* intermetallic Mg10ZnIn6 in P-31m: r2SCAN meta-GGA E_hull 62 meV/atom, energy of cohesion 2.01 eV/atom, density of states at the Fermi energy 0.41 per eV per atom, unrenormalised electronic heat capacity coefficient 16.7 mJ/(mol K²), theoretical density 4.28 g/cm3
* Sm-type Li: r2SCAN meta-GGA E_hull 0.0 meV/atom, energy of cohesion 1.58 eV/atom, density of states at the Fermi energy 0.46 per eV per atom, unrenormalised electronic heat capacity coefficient 1.09 mJ/(mol K²), theoretical density 0.55 g/cm3 [lab value: Li (Im-3m): cohesive energy = 1.63 eV per atom (0 K), Sommerfeld coefficient = 1.69 mJ/(mol K²), density = 0.53 g/cm³]
* intermetallic Pd2SnBi in Pbcm: r2SCAN meta-GGA E_hull 18 meV/atom, energy of cohesion 3.82 eV/atom, density of states at the Fermi energy 0.47 per eV per atom, unrenormalised electronic heat capacity coefficient 4.40 mJ/(mol K²), theoretical density 10.51 g/cm3, ΔHf (incl. SOC) -0.355 eV/atom
* barium manganese gallium telluride Ba2MnGaTe5 in Cmc2_1: r2SCAN+rVV10 E_hull 69 meV/atom, energy of cohesion 3.74 eV/atom, density of states at the Fermi energy 0.21 per eV per atom, unrenormalised electronic heat capacity coefficient 4.41 mJ/(mol K²), theoretical density 5.63 g/cm3, ΔHf (incl. SOC) -1.134 eV/atom
* CaYRh in I4mm: r2SCAN+rVV10 E_hull 124 meV/atom, energy of cohesion 4.58 eV/atom, density of states at the Fermi energy 0.46 per eV per atom, unrenormalised electronic heat capacity coefficient 3.27 mJ/(mol K²), theoretical density 5.00 g/cm3
* barium palladium antimonide BaPdSb in I4_1md: r2SCAN+rVV10 E_hull 0.0 meV/atom, energy of cohesion 4.17 eV/atom, density of states at the Fermi energy 0.53 per eV per atom, unrenormalised electronic heat capacity coefficient 3.72 mJ/(mol K²), theoretical density 6.94 g/cm3, ΔHf (incl. SOC) -1.016 eV/atom
* Zr4AlGe in I422: r2SCAN meta-GGA E_hull 3 meV/atom, energy of cohesion 5.64 eV/atom, density of states at the Fermi energy 0.75 per eV per atom, unrenormalised electronic heat capacity coefficient 10.56 mJ/(mol K²), theoretical density 6.28 g/cm3
* intermetallic YAgAu3 in P2_1/m: r2SCAN meta-GGA E_hull 55 meV/atom, energy of cohesion 4.00 eV/atom, density of states at the Fermi energy 0.31 per eV per atom, unrenormalised electronic heat capacity coefficient 3.70 mJ/(mol K²), theoretical density 13.49 g/cm3, ΔHf (incl. SOC) -0.553 eV/atom
* AuCu3-type Sn3Th in Pm-3m: r2SCAN meta-GGA E_hull 18 meV/atom, energy of cohesion 4.35 eV/atom, density of states at the Fermi energy 0.69 per eV per atom, unrenormalised electronic heat capacity coefficient 6.48 mJ/(mol K²), theoretical density 9.15 g/cm3, ΔHf (incl. SOC) -0.414 eV/atom [lab value: density = 9.3 g/cm³ (L12, 298 K, X-ray powder diffraction)]
* intermetallic BaCaSn3 in P4_2/mmc: r2SCAN meta-GGA E_hull 70 meV/atom, energy of cohesion 3.43 eV/atom, density of states at the Fermi energy 0.33 per eV per atom, unrenormalised electronic heat capacity coefficient 3.90 mJ/(mol K²), theoretical density 5.36 g/cm3, ΔHf (incl. SOC) -0.650 eV/atom
* tetragonal Ru2Sn3: r2SCAN meta-GGA E_hull 0.0 meV/atom, energy of cohesion 4.63 eV/atom, density of states at the Fermi energy 0.04 per eV per atom, unrenormalised electronic heat capacity coefficient 0.45 mJ/(mol K²), theoretical density 9.69 g/cm3, ΔHf (incl. SOC) -0.147 eV/atom
* intermetallic Ni2MnGa in I4/mmm: r2SCAN meta-GGA E_hull 0.0 meV/atom, energy of cohesion 4.23 eV/atom, density of states at the Fermi energy 0.35 per eV per atom, unrenormalised electronic heat capacity coefficient 3.36 mJ/(mol K²), theoretical density 8.38 g/cm3 [lab value: Ni2MnGa (L21, Fm-3m): density = 8.09 g/cm³ (powder, X-ray density from cell 5.835 A, X-ray diffraction)]
* intermetallic La3PtCu in C2/m: r2SCAN meta-GGA E_hull 70 meV/atom, energy of cohesion 4.83 eV/atom, density of states at the Fermi energy 0.86 per eV per atom, unrenormalised electronic heat capacity coefficient 10.20 mJ/(mol K²), theoretical density 7.84 g/cm3, ΔHf (incl. SOC) -0.543 eV/atom
* intermetallic Hf2NiGa3 in Cm: r2SCAN meta-GGA E_hull 27 meV/atom, energy of cohesion 4.88 eV/atom, density of states at the Fermi energy 0.40 per eV per atom, unrenormalised electronic heat capacity coefficient 5.70 mJ/(mol K²), theoretical density 10.73 g/cm3, ΔHf (incl. SOC) -0.566 eV/atom
* titanium tin antimonide Ti5SnSb2 in I4/mcm: r2SCAN meta-GGA E_hull 0.0 meV/atom, energy of cohesion 4.49 eV/atom, density of states at the Fermi energy 0.88 per eV per atom, unrenormalised electronic heat capacity coefficient 16.56 mJ/(mol K²), theoretical density 6.69 g/cm3, ΔHf (incl. SOC) -0.514 eV/atom
* Ca2Pd4As3 in I-4m2: r2SCAN meta-GGA E_hull 9 meV/atom, energy of cohesion 4.10 eV/atom, density of states at the Fermi energy 0.37 per eV per atom, unrenormalised electronic heat capacity coefficient 7.83 mJ/(mol K²), theoretical density 6.83 g/cm3
* calcium protactinium plutonium arsenide Ca2PaPuAs4 in P2/m: r2SCAN+rVV10 E_hull 7 meV/atom, energy of cohesion 4.81 eV/atom, density of states at the Fermi energy 0.02 per eV per atom, unrenormalised electronic heat capacity coefficient 0.40 mJ/(mol K²), theoretical density 6.86 g/cm3, ΔHf (incl. SOC) -1.415 eV/atom
* lanthanum silicide LaSi in Cmcm: r2SCAN meta-GGA E_hull 0.0 meV/atom, energy of cohesion 5.11 eV/atom, density of states at the Fermi energy 0.46 per eV per atom, unrenormalised electronic heat capacity coefficient 2.18 mJ/(mol K²), theoretical density 5.35 g/cm3 [lab value: LaSi (Pnma): Sommerfeld coefficient = 5.34 mJ/(mol K²) (from the low-temperature heat capacity, on a polycrystal), density = 5.43 g/cm³ (X-ray)]
* Ca5ScZn6 in Cmmm: r2SCAN meta-GGA E_hull 36 meV/atom, energy of cohesion 2.18 eV/atom, density of states at the Fermi energy 0.59 per eV per atom, unrenormalised electronic heat capacity coefficient 16.8 mJ/(mol K²), theoretical density 3.80 g/cm3
* barium rhodium titanium oxide Ba4RhTi3O12 in P3m1: r2SCAN meta-GGA E_hull 0.0 meV/atom, energy of cohesion 6.11 eV/atom, density of states at the Fermi energy 0.21 per eV per atom, unrenormalised electronic heat capacity coefficient 9.8 mJ/(mol K²), theoretical density 6.18 g/cm3
* intermetallic ZrNi2Rh in P4/mmm: r2SCAN meta-GGA E_hull 0.0 meV/atom, energy of cohesion 5.66 eV/atom, density of states at the Fermi energy 0.64 per eV per atom, unrenormalised electronic heat capacity coefficient 6.00 mJ/(mol K²), theoretical density 9.45 g/cm3
* intermetallic La6Ni2Pd in Immm: r2SCAN meta-GGA E_hull 24 meV/atom, energy of cohesion 4.42 eV/atom, density of states at the Fermi energy 0.72 per eV per atom, unrenormalised electronic heat capacity coefficient 15.21 mJ/(mol K²), theoretical density 6.96 g/cm3
* Ca8Ag2Bi in C2/m: r2SCAN meta-GGA E_hull 105 meV/atom, energy of cohesion 2.52 eV/atom, density of states at the Fermi energy 0.60 per eV per atom, unrenormalised electronic heat capacity coefficient 15.6 mJ/(mol K²), theoretical density 3.33 g/cm3, ΔHf (incl. SOC) -0.271 eV/atom
* intermetallic YRuAl11 in C2/m: r2SCAN meta-GGA E_hull 62 meV/atom, energy of cohesion 4.13 eV/atom, density of states at the Fermi energy 0.37 per eV per atom, unrenormalised electronic heat capacity coefficient 11.4 mJ/(mol K²), theoretical density 3.75 g/cm3